- Br6 Pd1 Se2 in No. 2: r²SCAN+rVV10 formation energy per atom -0.24 eV per atom
- CrO(OH) in Pmn21: r²SCAN+rVV10 formation energy per atom -1.98 eV per atom [measured: Cr2O3(H2O) (phase not stated): formation enthalpy -360 kcal/mol (298 K)]
- Li2AuSn2 in I41/amd: DFT (r2SCAN) formation energy per atom -0.47 eV per atom
- Co2 O5 P1 in No. 2: r²SCAN+U formation energy per atom -1.81 eV per atom
- Ge2 Ir2 La1 in No. 139: DFT (r2SCAN) formation energy per atom -0.86 eV per atom
- Hg1 S3 Zn2 in No. 156: AM05 formation energy per atom -0.49 eV per atom
- B2 TiOs in Pm-3m: DFT (PBE) formation energy per atom -0.71 eV per atom
- Be5 Mn1 P4 in No. 82: r²SCAN+rVV10 formation energy per atom -0.32 eV per atom
- Al2 In1 N4 Sc1 in No. 99: SevenNet-l3i5+D3(BJ) (machine-learned potential) formation energy per atom -1.04 eV per atom
- Pd2Ag3Au4 in C2/m: r²SCAN+rVV10 formation energy per atom -0.08 eV per atom
- TiSn3O8 in P3m1: MS2 (remark: doubtful: it includes the strain energy of another functional's geometry) formation energy per atom -1.70 eV per atom
- anhydrite-type NaClO<sub>4</sub>: vdW-DF-cx formation energy per atom -0.64 eV per atom [measured: formation enthalpy -383.3 kJ/mol (298.15 K, evaluated thermochemical table)]
- Ni1 Si1 Zr1 in No. 189: DFT (PBE) formation energy per atom -0.85 eV per atom
- Ga2 S4 Zn1 in No. 66: PET-OMat-S (machine-learned potential) formation energy per atom -0.43 eV per atom
- AuCu3-type LaPd<sub>3</sub>: optB88-vdW formation energy per atom -0.81 eV per atom
- Au1 Ba1 Bi1 in No. 194: DFT (r2SCAN) formation energy per atom -0.93 eV per atom
- RhIrBeB2 in P4/nmm: DFT (r2SCAN) formation energy per atom -0.43 eV per atom
- γ-SrRh<sub>2</sub>As<sub>2</sub>: DFT (r2SCAN) formation energy per atom -0.89 eV per atom
- Ag1 Ca4 Li3 in No. 229: DFT (PBE) formation energy per atom -0.07 eV per atom
- C1 La2 N4 in No. 166: r²SCAN+rVV10 formation energy per atom -0.98 eV per atom
- C4 Nb1 Ta2 V1 in No. 123: DFT (r2SCAN) formation energy per atom -0.65 eV per atom
- BaScSn in P4/nmm: DFT (r2SCAN) formation energy per atom -0.70 eV per atom
- Ag1 Bi1 Hg1 S3 in No. 9: r²SCAN+rVV10 formation energy per atom -0.28 eV per atom
- Ag2 O6 Ta1 V1 in No. 26: DFT (r2SCAN) formation energy per atom -2.00 eV per atom
- N1 P1 Ti1 U1 in No. 129: r²SCAN+rVV10 formation energy per atom -1.39 eV per atom
- cubic Na<sub>3</sub>Bi: r²SCAN+rVV10 formation energy per atom -0.49 eV per atom [measured: Na3Bi (P63/mmc): formation enthalpy -0.4936 eV/atom]
- Cs2 Ge1 Se4 in No. 12: DFT (r2SCAN) formation energy per atom -0.94 eV per atom
- I1 Sb1 Te1 in No. 12: DFT (PBE) formation energy per atom -0.24 eV per atom [measured: formation enthalpy -55.9 kJ/mol (at 298 K, by electromotive force measurements)]
- Ga2 Se2 Te1 in No. 9: r²SCAN+rVV10 formation energy per atom -0.57 eV per atom
- Al1 Mo1 Ta1 Ti1 in No. 99: LDA+SOC (remark: doubtful: it includes the strain energy of another functional's geometry) formation energy per atom -0.28 eV per atom
- Cl6 Fr1 Ta1 in No. 148: HSEsol formation energy per atom -1.70 eV per atom
- Br6 Hg1 Ra2 in No. 225: r²SCAN+rVV10 formation energy per atom -1.76 eV per atom